Simulation summary

Formula	Space group	Case	Functional	Remark	Result	observed
hexagonal Pd₃Cu₃Ag intermetallic	No. 176	-	r²SCAN	-	ε′(633 nm) -7.9; imaginary permittivity ε″ at 633 nm 19	-
orthorhombic yttrium scandate	No. 73	zirconium replacing scandium (Zr_{Sc}), Wyckoff site 8c, atomic coordinates 0.46, 0, 0.25	HSE06	-	emission linewidth at 300 K for hole capture by the 0 charge state 0.72 eV	-
monoclinic BaTiAs₂O₈	No. 12	-	r²SCAN	-	elastic modulus c44 43.9 GPa; elastic modulus c55 37.8 GPa; elastic modulus c66 43.3 GPa; elastic modulus c15 -17.6 GPa; elastic modulus c25 -16.6 GPa; elastic modulus c35 -14.1 GPa	-
Zr2TiSnTe8	P2/m	sheet, 2 layers	r²SCAN	-	vacuum work function 5.3 eV	-
tetragonal LaY₂In intermetallic	No. 123	-	r²SCAN	-	ε_2 at 3 eV excluding the intraband (Drude) term 12; ε_2 at 5 eV excluding the intraband (Drude) term 4.4	-
Sc3Ag2Zn	P-3m1	-	r²SCAN	-	Sc 3d electron count per atom (filled states) 1.9; mean energy of the filled scandium 3d states measured from the Fermi level -1.70 eV; Ag 4d electron count per atom (filled states) 9.7; mean energy of the filled silver 4d states measured from the Fermi level -5.40 eV; Zn 3d electron count per atom (filled states) 9.9; mean energy of the filled zinc 3d states measured from the Fermi level -7.21 eV	-
Mn3Si2Te6	P-31c	at 600 K	r²SCAN+rVV10	-	median free path of the heat carriers 12 nm; median velocity of the phonons responsible for heat conduction 1.9 km s⁻¹; τ_median of heat-conducting phonons 5.3 ps	-
ScAuZnGa	F-43m	-	r²SCAN	-	Ga 4s electron count per atom (filled states) 1.4; mean energy of the filled gallium 4s states measured from the Fermi level -6.81 eV; Ga 4p electron count per atom (filled states) 2.8; mean energy of the filled gallium 4p states measured from the Fermi level -3.41 eV	-
MoNi8	I4/mmm	(301) surface	r²SCAN	-	γ_surf 2.3 J m⁻²	-
triclinic C₁₇H₁₇NO₅	No. 2	-	r²SCAN+rVV10	-	formation energy relative to the convex hull 198 meV atom⁻¹; E_coh per atom 5.02 eV/atom; theoretical density 1.44 g/cm³	-
A15 AuTa₃	-	+1.2% axial strain in the [110] direction	EAM (force field)	-	atomic volume 19 Å³ per atom	unstrained AuTa3 (Pm-3n): volume = 17.78 Å³/atom (diffraction)
trigonal RbSbAs₂O₈	No. 147	-	HSE06	-	computed band-gap energy 4.4 eV	-
Ba2Au3SnGe4	P-4m2	-	r²SCAN	-	Ba 5d contribution to N(E_F) in states per eV per Ba atom 0.28; Au 5d contribution to N(E_F) in states per eV per Au atom 0.11; Sn 5s contribution to N(E_F) in states per eV per Sn atom 0.069; Sn 5p contribution to N(E_F) in states per eV per Sn atom 0.22; Ge 4s contribution to N(E_F) in states per eV per Ge atom 0.042; Ge 4p contribution to N(E_F) in states per eV per Ge atom 0.42	-
tetragonal CaTa₂Ir₂ intermetallic	No. 139	-	r²SCAN	-	bare plasma frequency ω_pl 3.55 eV; r.m.s. Fermi speed 4.23 ×10⁵ m/s; bulk resistivity × electron mean free path 18.1 ×10⁻¹⁶ Ω m²; min. plasma freq. 3.54 eV; ħω_p (max) 3.57 eV; figure of merit ρλ along the optimal transport axis 15.8 ×10⁻¹⁶ Ω m²	-
triclinic silver cobalt fluoride Ag₇CoF₁₂	No. 2	-	r²SCAN+U	-	elastic modulus c45 -0.8 GPa; elastic modulus c46 0.4 GPa; elastic modulus c56 2.2 GPa	-
a-Ge–Se (11 at.% Ge and 89 at.% Se)	-	-	r²SCAN+rVV10	a learned potential made the glass; this method failed its lab check; its conductivities tend to be low	thermal conductivity at 300 K from Allen-Feldman theory 0.129 W/mK; thermal diffusivity α at 300 K 0.101 mm²/s	-
tetragonal gold arsenide AuAs	No. 129	-	r²SCAN+rVV10	-	lowest ω_opt(Γ) (< 0 if imaginary) -106.5 cm^-1	-
orthorhombic Cu₇Zn₂Ga₂ intermetallic	No. 44	-	r²SCAN	-	minimum copper–gallium bond distance d_min 2.44 angstrom; minimum copper–zinc bond distance d_min 2.45 angstrom; nearest-neighbour spacing d(Cu–Cu) 2.51 angstrom	-
monoclinic TiSi₆B₄H₁₆F₂₄	No. 5	neutral boron-site vacancy (V_{B}), B-rich	r²SCAN+rVV10	-	defect formation energy 0.6 eV	-
NbCo2	I4/mmm	(103) surface	r²SCAN+D3	-	vacuum work function 4.4 eV	-
monoclinic W₂O₂Cl₃F₃	No. 6	-	r²SCAN	-	density of electronic states g(E) within roughly 0.4 eV on either side of the Fermi level 0.613 states/eV per atom	-
tetragonal Sr₂IrCu₃Ga₄ intermetallic	No. 115	-	r²SCAN	-	DOS at E_F 0.47 per eV per atom	-
tetragonal lithium cobalt gallium oxide LiCo₂GaO₄	No. 121	-	HSE06	not the ground state	lowest ω_opt(Γ) (< 0 if imaginary) 174.1 cm^-1	-
cubic AlP(100) on an α-Bi₂Ti₄O₁₁(100) substrate	-	-	r²SCAN+rVV10	-	work of separation 1.44 J m⁻²; shortest distance across the interface 1.74 angstrom; interfacial dipole 0.86 eV	-
monoclinic FeIr₃ intermetallic	No. 10	-	HSE06	-	E_form -0.2 eV/atom	-
monoclinic Na₂C₃O₂	No. 15	-	r²SCAN	-	avg. on-site spring constant k of Na 45 N/m; avg. on-site spring constant k of C 680 N/m; avg. on-site spring constant k of O 401 N/m	-
perovskite UKO₃	-	-	r²SCAN+U	-	mean Bader basin volume V_Bader of K 18.4 Å^3; mean Bader basin volume V_Bader of U 15.3 Å^3; mean Bader basin volume V_Bader of O 15.4 Å^3	-
FePt2Ga	I4/mmm	-	PBEsol	without LO-TO splitting	ω_max(Γ) 227 cm^-1	-
InGaS2	P21/m	(010) surface, 11.0 Å film	HISS	-	computed E_g (direct) 2.337 eV	-
rhombohedral Y₂Ru₃Ir intermetallic	No. 166	-	r²SCAN	-	Fermi-level DOS including spin-orbit effects 0.82 per eV per atom; SOC-corrected cohesive energy 5.94 eV/atom	-
tetragonal magnesium palladium platinum antimonide MgPdPt₄Sb	No. 123	-	r²SCAN	-	EPC constant λ 0.20; relative contribution of the three lowest phonon branches to λ 32 %; superconducting transition temperature 0.00 K; superconducting Tc from anisotropic theory 0.00 K; phonon-enhanced Sommerfeld coefficient 6.3 mJ/(K² mol of formula units); spin-summed density of states at the Fermi energy 0.32 per eV per atom	-
BiNi2ScO6	R3	-	r²SCAN+U	-	vibrational Helmholtz energy A_vib at 50 K 64 meV atom⁻¹; vibrational Helmholtz energy A_vib at 100 K 62 meV atom⁻¹; vibrational Helmholtz energy A_vib at 200 K 54 meV atom⁻¹; vibrational Helmholtz energy A_vib at 298 K 39 meV atom⁻¹; vibrational Helmholtz energy A_vib at 600 K -45 meV atom⁻¹; vibrational Helmholtz energy A_vib at 1000 K -213 meV atom⁻¹	-